Computed values

DFT (r2SCAN) run on Ba3Au2In3 (Cmcm) finished: E_hull = 65 meV per atom, cohesive energy = 3.17 eV/atom, DOS(E_F) = 0.65 per eV per atom, bare linear specific-heat coefficient γ_b = 12.16 mJ/(mol K²), ρ_calc = 7.35 g/cc, formation energy per atom including spin-orbit coupling = -0.662 eV/atom
DFT (r2SCAN) run on YMg3Pd12 (P4/mmm) finished: E_hull = 15 meV per atom, cohesive energy = 4.21 eV/atom, DOS(E_F) = 0.81 per eV per atom, bare linear specific-heat coefficient γ_b = 30.6 mJ/(mol K²), ρ_calc = 9.50 g/cc
r2SCAN, harmonic run on PtSi2 (Pnnm, #58) finished: ratio of upper to lower edge energy of the lowest-energy phonon gap with the r2SCAN meta-GGA (taken as 1 if gapless) = 1.04, zero-point energy E_ZP from r2SCAN phonons = 44.4 meV per atom, harmonic vibrational entropy at 298 K from r2SCAN = 79.8 J/(mol K)
DFT (r2SCAN) run on antiperovskite Ni3CdN finished: E_hull = 0.0 meV per atom, cohesive energy = 4.06 eV/atom, DOS(E_F) = 0.50 per eV per atom, bare linear specific-heat coefficient γ_b = 5.90 mJ/(mol K²), ρ_calc = 9.04 g/cc
PBEsol+DMFT run on Sn2CoN2 (I4/mmm, #139) finished: Sommerfeld coefficient γ = 31.455 mJ/(mol K²)
r2SCAN+U+rVV10 run on SnMoO2 (P2/c, #13) finished: constant-volume heat capacity (Cv, 50 K) = 20.8 J/(mol K), constant-volume heat capacity (Cv, 100 K) = 40.8 J/(mol K), constant-volume heat capacity (Cv, 200 K) = 68.8 J/(mol K), constant-volume heat capacity (Cv, 298 K) = 82.4 J/(mol K), constant-volume heat capacity (Cv, 600 K) = 94.8 J/(mol K), constant-volume heat capacity (Cv, 1000 K) = 98.0 J/(mol K)
PBEsol+DMFT run on LaCoIn5 (P4/mmm), +2.25% shear strain between [100] and [001] finished: Sommerfeld coefficient γ = 7.721 mJ/(mol K²)
PBEsol+DMFT run on MnB4 (Pnnm, #58), +2.25% uniaxial strain along [100], other dimensions held finished: Sommerfeld coefficient γ = 8.330 mJ/(mol K²)
PBEsol+SOC run on SrPtAs (P6_3/mmc, #194) finished: SC gap = 0.50 meV, spread in the pairing gap Δ = 43 %, superconducting London penetration depth = 56 nm, coherence length ξ = 130 nm, phonon-enhanced Sommerfeld coefficient = 7.7 mJ/(K² mol of formula units), N_↑(E_F) + N_↓(E_F) = 0.63 per eV per atom [observed: Sommerfeld coefficient = 7.32 mJ/(mol K²)]
DFT (r2SCAN) run on scheelite ErVO4 finished: constant-volume heat capacity (Cv, 50 K) = 16.2 J/(mol K), constant-volume heat capacity (Cv, 100 K) = 46.2 J/(mol K), constant-volume heat capacity (Cv, 200 K) = 87.6 J/(mol K), constant-volume heat capacity (Cv, 298 K) = 110.4 J/(mol K), constant-volume heat capacity (Cv, 600 K) = 136.2 J/(mol K), constant-volume heat capacity (Cv, 1000 K) = 144.6 J/(mol K)
DFT (r2SCAN) run on ScZn2Sn (P4/mmm, #123) finished: E_hull = 13 meV per atom, cohesive energy = 2.94 eV/atom, DOS(E_F) = 0.27 per eV per atom, bare linear specific-heat coefficient γ_b = 2.56 mJ/(mol K²), ρ_calc = 6.70 g/cc, formation energy per atom including spin-orbit coupling = -0.384 eV/atom
DFT (r2SCAN) run on Mn2Au8Ga (C2/m, #12) finished: E_hull = 45 meV per atom, cohesive energy = 3.51 eV/atom, DOS(E_F) = 0.28 per eV per atom, bare linear specific-heat coefficient γ_b = 7.4 mJ/(mol K²), ρ_calc = 15.59 g/cc, formation energy per atom including spin-orbit coupling = -0.181 eV/atom
DFT (r2SCAN) run on PdZrF6 (P-31c) finished: constant-volume heat capacity (Cv, 50 K) = 41.6 J/(mol K), constant-volume heat capacity (Cv, 100 K) = 92.0 J/(mol K), constant-volume heat capacity (Cv, 200 K) = 147.2 J/(mol K), constant-volume heat capacity (Cv, 298 K) = 170.4 J/(mol K), constant-volume heat capacity (Cv, 600 K) = 191.2 J/(mol K), constant-volume heat capacity (Cv, 1000 K) = 196.0 J/(mol K)
PBEsol+DMFT run on BaTiRuO6 (P-31m, #162), at 1.5 GPa finished: Sommerfeld coefficient γ = 10.728 mJ/(mol K²)
DFT (r2SCAN) run on K2MoO3S (C2/m, #12) finished: vibrational entropy at 50 K = 30.1 J/(mol K), vibrational entropy at 100 K = 81.9 J/(mol K), vibrational entropy at 200 K = 159.6 J/(mol K), vibrational entropy at 298 K = 214.9 J/(mol K), vibrational entropy at 600 K = 323.4 J/(mol K), vibrational entropy at 1000 K = 408.8 J/(mol K)
r2SCAN+rVV10 run on CuPt2Te4 (Cmmm, #65) finished: E_hull = 56 meV per atom, cohesive energy = 4.08 eV/atom, DOS(E_F) = 0.28 per eV per atom, bare linear specific-heat coefficient γ_b = 4.69 mJ/(mol K²), ρ_calc = 9.23 g/cc, formation energy per atom including spin-orbit coupling = -0.288 eV/atom
DFT (r2SCAN) run on BiPt3O8 (P6_3mc, #186) finished: E_hull = 83 meV per atom, cohesive energy = 4.20 eV/atom, DOS(E_F) = 0.19 per eV per atom, bare linear specific-heat coefficient γ_b = 5.4 mJ/(mol K²), ρ_calc = 9.43 g/cc, formation energy per atom including spin-orbit coupling = -0.683 eV/atom
DFT (r2SCAN) run on AuAl2 with 1 of 14 Al atoms replaced by Bi (remark: it fails the test of stability) finished: ΔV/V on formation from the elements = 7.87 %, Δ_fH = -0.392 eV/atom, energy relative to competing phases = 0.061 eV/atom
DFT (r2SCAN) run on Y3CuAu2Cd2In (Amm2, #38) finished: E_hull = 0.0 meV per atom, cohesive energy = 3.75 eV/atom, DOS(E_F) = 0.65 per eV per atom, bare linear specific-heat coefficient γ_b = 13.77 mJ/(mol K²), ρ_calc = 8.95 g/cc, formation energy per atom including spin-orbit coupling = -0.701 eV/atom
DFT (r2SCAN) run on LuPt2B (P6222) finished: E_hull = 0.0 meV per atom, cohesive energy = 6.55 eV/atom, DOS(E_F) = 0.19 per eV per atom, bare linear specific-heat coefficient γ_b = 1.76 mJ/(mol K²), ρ_calc = 15.17 g/cc, formation energy per atom including spin-orbit coupling = -1.054 eV/atom
r2SCAN, harmonic run on Ti2Ir4BeZn (R-3m, #166), element: Zn finished: ratio of upper to lower edge energy of the lowest-energy phonon gap with the r2SCAN meta-GGA (taken as 1 if gapless) = 1.12, zero-point energy E_ZP from r2SCAN phonons = 38.5 meV per atom, harmonic vibrational entropy at 298 K from r2SCAN = 230.4 J/(mol K), Zn phonon band center from r2SCAN = 199 cm^-1, ⟨F⟩_Zn (r²SCAN) = 160 N/m, r2SCAN rms vibrational amplitude of Zn per Cartesian direction at 0 K = 0.0376 Å
DFT (r2SCAN) run on LaAu3 (Fm-3m, #225) finished: E_hull = 69 meV per atom, cohesive energy = 4.25 eV/atom, DOS(E_F) = 0.25 per eV per atom, bare linear specific-heat coefficient γ_b = 2.36 mJ/(mol K²), ρ_calc = 13.53 g/cc, formation energy per atom including spin-orbit coupling = -0.682 eV/atom
r2SCAN+rVV10 run on SrIn2NpCl8 (P2/m, #10) finished: E_hull = 122 meV per atom, cohesive energy = 3.84 eV/atom, DOS(E_F) = 0.32 per eV per atom, bare linear specific-heat coefficient γ_b = 9.1 mJ/(mol K²), ρ_calc = 4.25 g/cc, formation energy per atom including spin-orbit coupling = -1.938 eV/atom
r2SCAN+rVV10 run on glassy Te62Se33Ge5 (remark: a learned potential made the glass) finished: phonon entropy at 300 K = 5.88 k_B per atom, phonon zero-point energy = 19.3 meV per atom
DFT (r2SCAN) run on bcc Fe (Im-3m, #229) finished: constant-volume heat capacity (Cv, 50 K) = 3.5 J/(mol K), constant-volume heat capacity (Cv, 100 K) = 12.3 J/(mol K), constant-volume heat capacity (Cv, 200 K) = 20.4 J/(mol K), constant-volume heat capacity (Cv, 298 K) = 22.7 J/(mol K), constant-volume heat capacity (Cv, 600 K) = 24.4 J/(mol K), constant-volume heat capacity (Cv, 1000 K) = 24.7 J/(mol K) [observed: heat capacity = 25 J/(mol K)]
DFT (r2SCAN) run on HfGaAl (Imma) finished: E_hull = 27 meV per atom, cohesive energy = 4.75 eV/atom, DOS(E_F) = 0.21 per eV per atom, bare linear specific-heat coefficient γ_b = 1.50 mJ/(mol K²), ρ_calc = 9.11 g/cc, formation energy per atom including spin-orbit coupling = -0.488 eV/atom
DFT (r2SCAN) run on YFe2Ni (R-3m, #166) finished: E_hull = 98 meV per atom, cohesive energy = 4.61 eV/atom, DOS(E_F) = 0.72 per eV per atom, bare linear specific-heat coefficient γ_b = 6.80 mJ/(mol K²), ρ_calc = 7.00 g/cc
PBEsol+DMFT run on TaNi7 (Fm-3m, #225) finished: Sommerfeld coefficient γ = 45.088 mJ/(mol K²)
DFT (r2SCAN) run on Ba2MgZn4In3 (P-4m2, #115) finished: E_hull = 68 meV per atom, cohesive energy = 2.23 eV/atom, DOS(E_F) = 0.49 per eV per atom, bare linear specific-heat coefficient γ_b = 11.5 mJ/(mol K²), ρ_calc = 5.88 g/cc
r2SCAN, harmonic run on YGa2 (P6/mmm, #191) finished: ratio of upper to lower edge energy of the lowest-energy phonon gap with the r2SCAN meta-GGA (taken as 1 if gapless) = 1, zero-point energy E_ZP from r2SCAN phonons = 27.5 meV per atom, harmonic vibrational entropy at 298 K from r2SCAN = 110.4 J/(mol K)
a learned potential, harmonic, on a structure that the potential relaxed and DFT didn't run on Ag2SiSeS2 (Cmc2_1, #36), element: Ag finished: MLIP ratio of the top to the bottom of the first phonon gap (1 if gapless) = 1.12, zero-point energy from a machine-learned potential = 37.5 meV per atom, vibrational entropy at 298 K from a machine-learning potential = 219.6 J/(mol K), silver phonon band centre from a machine-learned interatomic potential = 70 cm^-1, rms displacement of Ag along one axis at 298 K from a machine-learned potential = 0.211 Å
DFT (r2SCAN) run on Y2ScPd (P4/mmm) finished: E_hull = 98 meV per atom, cohesive energy = 4.49 eV/atom, DOS(E_F) = 0.77 per eV per atom, bare linear specific-heat coefficient γ_b = 7.24 mJ/(mol K²), ρ_calc = 5.34 g/cc